At the DFT (PBEsol) level, Ir4NiSi2 [R-3m] shows a lowest zone-center optical phonon frequency (negative if imaginary) of 112.8 1/cm.
At the r²SCAN+U level, Tl2Ni(SO4)2·6H2O [P21/c] shows a bulk elastic modulus of 30 GPa.
At the r²SCAN+rVV10 level, a film of erbium antimonide (100) [Fm-3m] on rubidium hydride (100) [Fm-3m] shows a shortest interatomic distance across the interface of 2.62 angstrom and an interfacial dipole energy of 3.61 eV.
At the DFT (r2SCAN) level, CdO [Pm-3m] shows a volume of 12.1 Å^3/atom. In experiments on CdO (Fm-3m), the volume is 12.94 Å³/atom (diffraction).
At the r²SCAN+rVV10 level, ordered Cs0.25Rb0.5K0.25Cl [P2/m] shows an average Bader volume per Cs atom of 38.1 Å³, an average Bader volume per Rb atom of 29.0 Å³, an average Bader volume per K atom of 23.1 Å³ and an average Bader volume per Cl atom of 40.0 Å³.
According to hybrid DFT (HSE06), Sn_i in chalcopyrite CdSnP2 [I-42d] (remark: further charges may be stable) has an E(+1/+2) - E_VBM of 0.93 eV, an E_CBM - E(+1/+2) of 0.27 eV, an E(0/+1) - E_VBM of 1.00 eV and an E_CBM - E(0/+1) of 0.20 eV.
According to DFT (r2SCAN), Y3CuAl3Sn2 [P-62m] has a Sn 5s electron count per atom (filled states) of 1.2, a DOS-weighted average of E − E_F over occupied Sn 5s states of -7.98 eV, a Sn 5p electron count per atom (filled states) of 3.0 and a DOS-weighted average of E − E_F over occupied Sn 5p states of -2.76 eV.
According to DFT (r2SCAN), the (01-1) facet of CaAgF5 [P-1] has a surface energy γ of 0.16 J/m^2.